HSE06 run on Ca₃Si₂As₄ [P2₁/c, no. 14] finished: average volume per atom = 24 A^3/atom [expt.: volume 23.92 Å³/atom (diffraction)]
r2SCAN+rVV10 run on Tl₄SnS₄ [P2₁/c, no. 14] finished: average volume per atom = 28 A^3/atom [expt.: volume 28.52 Å³/atom (293 K, diffraction)]
SevenNet-0 (machine-learned potential) run on CaRhO₆Br [P312, no. 149] finished: average volume per atom = 13 A^3/atom
r2SCAN run on Mg4Zr5 [I4/mmm] finished: average volume per atom = 23 A^3/atom
HISS run on Pd₄AgAu₃ [R3̄m, no. 166] finished: average volume per atom = 16 A^3/atom
r2SCAN+rVV10 run on α-sodium alanate finished: average volume per atom = 11 A^3/atom [expt.: volume 11.92 Å³/atom (diffraction)]
rigid-ion Morse (force field) run on Al4GeSnO10 [Amm2] finished: average volume per atom = 10 A^3/atom
r2SCAN+SOC run on YGe₃ [Cmcm, no. 63] finished: average volume per atom = 21 A^3/atom
MACE-MPA-0 (machine-learned potential) run on NaKO [R3m, no. 160] finished: average volume per atom = 20 A^3/atom
r2SCAN+rVV10 run on YNi4PSe4 [P3m1] finished: average volume per atom = 18 A^3/atom
r2SCAN run on NpOS [P4/nmm, no. 129] finished: average volume per atom = 16 A^3/atom [expt.: volume 16.23 Å³/atom (diffraction)]
r2SCAN+rVV10 run on AgAuAl₂Te₄ [I4̄, no. 82] finished: average volume per atom = 30 A^3/atom
PBEsol run on Mg₄ZnHgAs₄ [P3m1, no. 156], (2,2) superlattice finished: average volume per atom = 21 A^3/atom
r2SCAN+D3(BJ)-ATM run on NbWS2Se2 [P-3m1] finished: average volume per atom = 20 A^3/atom
r2SCAN+rVV10 run on BaSrAs₂ [P6̄2m, no. 189] finished: average volume per atom = 33 A^3/atom
PBEsol run on D022 VPt₃ [I4/mmm, no. 139], (001) in-plane biaxial strain of -1.2% finished: average volume per atom = 14 A^3/atom [expt.: unstrained VPt3 (I4/mmm): volume 14.36 Å³/atom (diffraction)]
r2SCAN run on NaIrF₆ [R3̄, no. 148] finished: average volume per atom = 14 A^3/atom
PET-MAD (a learned potential that was trained on r2SCAN), at its own relaxed structure and not DFT's run on MgCu₂ [Fd3̄m, no. 227] finished: average volume per atom = 14 A^3/atom [expt.: volume 14.42 Å³/atom (diffraction)]
PBEsol run on LaSi2Sb [P4/mmm] finished: average volume per atom = 22 A^3/atom
HSE06 run on MgCr3VS8 [R3m] finished: average volume per atom = 19 A^3/atom
PBE run on Tl2O [R-3m] finished: average volume per atom = 25 A^3/atom [expt.: volume 22.51 Å³/atom (diffraction)]
r2SCAN+SOC run on Ca₂AuZn₃ [Cm, no. 8] finished: average volume per atom = 21 A^3/atom
HSE06 run on In2Al5As4P3 [R3m], at 1 GPa finished: average volume per atom = 23 A^3/atom
LDA run on MnBiO₄ [I4₁/amd, no. 141], parallel (FM) spin order finished: average volume per atom = 14 A^3/atom